First-principles data

Pb3Sb4O13 (space group R3m) was studied in r2SCAN, where its volume equals 14 Å³/atom.
MnF3 (manganese(III) fluoride) (space group C2/c) (double counting: following, kelvin: 600) was studied in PBEsol+DMFT at 600 K, where its DMFT magnetic-ion character of the band-edge states (lesser of the two edge values, 0 if there is no gap or a broad band defines it) equals 79 %.
Within PBEsol, AuInSb (space group P4/nmm) is found to have a softest optical mode frequency at q = 0 (negative if unstable) of 49.28 cm-1.
Within r²SCAN+U, Rb3Mn2Sb2F13 (space group C2/m) is found to have a theoretical density of 4.31 g/cm³ and a signed distance to the hull of all other phases (positive above) of 46 meV atom⁻¹.
LaB3N4 (space group P-6m2) was studied in HSE06, where its computed bandgap equals 2.7 eV.
When KBF4 (orthorhombic, Pnma) is measured, the density is 2.505 g/cm³. Within PBE, KBF4 (potassium tetrafluoroborate) (space group I-42m) is found to have a theoretical density of 2.10 g/cm³, a signed distance to the hull of all other phases (positive above) of -240 meV atom⁻¹ and an atomization energy per atom of 4.98 eV atom⁻¹.
NaZnBi (space group P4/nmm) was studied in r²SCAN+rVV10, where its volume equals 25 Å³/atom.
HfZrGe2O8 (space group I-4m2) was studied in MS2 (remark: doubtful: it includes the strain energy of another functional's geometry), where its heat of formation equals -2.6 eV atom⁻¹.
ordered Ga0.5Al0.5Sb (space group P-4m2) was studied in HSE06@PBE, where its computed bandgap equals 1.3 eV.
BaCoF4 (space group Cmc2_1) was studied in r2SCAN, where its net magnetization equals 0.0 μB/atom.
Experimentally, NbN (Fm-3m) has a plasma energy of 8.89 eV (film, Drude-Lorentz fit to a published dielectric function) and a plasma energy of 10.6 eV (film, ellipsometry). Within AM05, WC-type niobium nitride (pressurized to 3 GPa) is found to have an electronic density of states near the Fermi level (within about 0.2 eV) of 0.119 states/eV per atom, an intraband plasma frequency ωp (isotropic average) of 1.708 eV, an ωp (basal plane) of 1.823 eV, a (ρλ)_avg over directions of 54.87 10⁻¹⁶ Ω m², a product of resistivity and electron mean free path in the ab plane of 49.12 10⁻¹⁶ Ω m² and a product of resistivity and electron mean free path along the c direction of 71.64 10⁻¹⁶ Ω m².
Within r²SCAN+rVV10, Hf2CO2 (space group P-3m1) is found to have a theoretical density of 11.50 g/cm³, a signed distance to the hull of all other phases (positive above) of 161 meV atom⁻¹ and an atomization energy per atom of 7.96 eV atom⁻¹.